DFT results

r2SCAN run on neodymium ditelluride (NdTe2) [P4/nmm] finished: lattice constant a = 4.521 Å, lattice constant c = 9.140 Å [experiment: a = 4.413, c = 9.026 Å (diffraction)]
PBEsol run on MnScSi, film, in (100) orientation,, approximately 8 Å thick, indexed in the unit cell of the ordered structure finished: lattice constant a = 3.745 Å, lattice constant b = 6.629 Å, mean distance to the nearest neighbour = 2.478 Å, height between the outermost atoms = 5.525 Å